With r2SCAN+rVV10, we obtain for CsZrCl3 in P63/mmc a ρ of 3.88 g/cc, an energy above the lowest-energy combination of other phases of 113 meV atom⁻¹ and a cohesive energy per atom of 4.20 eV atom⁻¹.

Calculations on Li2GeF6 in P42/mnm with DFT-PBE yield a ρ of 3.41 g/cc, an energy above the lowest-energy combination of other phases of -107 meV atom⁻¹ and a cohesive energy per atom of 4.27 eV atom⁻¹.

With GLLB-SC, we obtain for Cd2HgS2Se in P3m1 a directional harmonic mean hole mass ⟨1/mh*⟩⁻¹ of 0.197 mₑ.

Calculations on LiThSb2 in P4/nmm with r2SCAN+rVV10 yield a net magnetization of 0.00 μ_B/atom.

With AM05, we obtain for diamond cubic tin (uniaxial strain ∥ [110]: -1.6%) a cell volume per atom of 35.0 Å³/atom. When unstrained Sn (Fd-3m) is measured, the volume is 34.19 Å³/atom (diffraction).

Calculations on hafnium carbide in Fm-3m (in the TaC lattice) with WC yield a N(E) within ~0.2 eV of EF of 0.137 states/eV per atom.

With DFT-r2SCAN, we obtain for Ti4GaCN2 in P63/mmc a formation enthalpy of -1.41 eV atom⁻¹.

Calculations on MgZr2N2I4 in C2/m with r2SCAN+rVV10 yield a ρ of 5.20 g/cc, an energy above the lowest-energy combination of other phases of 149 meV atom⁻¹ and a cohesive energy per atom of 4.61 eV atom⁻¹.

Calculations on Li3TlCl6 in P-31c with r2SCAN+rVV10 yield a ρ of 3.45 g/cc, an energy above the lowest-energy combination of other phases of 20 meV atom⁻¹ and a cohesive energy per atom of 3.14 eV atom⁻¹.

With DFT-PBE, we obtain for NaScSe2 in R-3m a directional harmonic mean hole mass ⟨1/mh*⟩⁻¹ of 0.378 mₑ.

Calculations on NaSH in Cmc21 with r2SCAN+rVV10 yield a ρ of 1.84 g/cc and a cohesive energy per atom of 2.97 eV atom⁻¹. Experiment gives NaSH (rhombohedral, R-3m) a density of 1.79 g/cm³.

Calculations on FePd7 in P63/mmc with DFT-r2SCAN yield a net magnetization of 0.75 μ_B/atom.

With r2SCAN+U+rVV10, we obtain for Y6CoI11 in P-1 a ρ of 4.92 g/cc.

With DFT-PBE, we obtain for orthorhombic gadolinium chromite a ρ of 7.55 g/cc, an energy above the lowest-energy combination of other phases of -38 meV atom⁻¹ and a cohesive energy per atom of 6.19 eV atom⁻¹. Experimentally, it has a density of 7.662 g/cm³ (perovskite, from unit-cell volume).

Calculations on zinc silicon nitride in R3m with DFT-PBEsol yield a directional harmonic mean hole mass ⟨1/mh*⟩⁻¹ of 0.560 mₑ, a Hill shear modulus of 93.26 GPa, a Hill-averaged Young's modulus of 239.6 GPa, an elastic stiffness coefficient c11 of 336.2 GPa and an elastic stiffness coefficient c12 of 121.8 GPa.

Calculations on W2AlN in P63/mmc with DFT-PBE yield a N(E) within ~0.2 eV of EF of 0.500 states/eV per atom.